Simulation summary

AsMgPb2Sb in No. 36
functional: PBEsol
ΔE_f: -0.13 eV/atom

AuCaLaNi in No. 38
functional: r²SCAN
ΔE_f: -0.52 eV/atom

MoW2N3 in R32
functional: RPA@r²SCAN
ΔE_f: -0.16 eV/atom

CuFeRh4Se8 in No. 216
functional: r²SCAN
ΔE_f: -0.49 eV/atom

GeSc2SiTi2 in No. 74
functional: LDA
remark: doubtful: it includes the strain energy of another functional's geometry
ΔE_f: -0.75 eV/atom

zinc-blende boron monophosphide in No. 216
functional: BLYP
ΔE_f: -0.40 eV/atom
experiment: formation enthalpy -115 kJ/mol (from β-rhombohedral boron and white phosphorus, at 298 K, by fluorine combustion calorimetry)

Ag3Mg3Sc4 in No. 38
functional: r²SCAN
ΔE_f: -0.14 eV/atom

CuAlTe2 (copper aluminum telluride) in No. 84
functional: PBEsol
ΔE_f: -0.13 eV/atom

OPd2S in No. 69
functional: LDA
ΔE_f: -0.51 eV/atom

Ca2FGa2N2Na in No. 63
functional: r²SCAN
ΔE_f: -1.21 eV/atom

Mn3InC in Pm-3m
functional: r²SCAN
ΔE_f: -0.11 eV/atom

Br6La4Si in No. 55
functional: r²SCAN+rVV10
ΔE_f: -1.88 eV/atom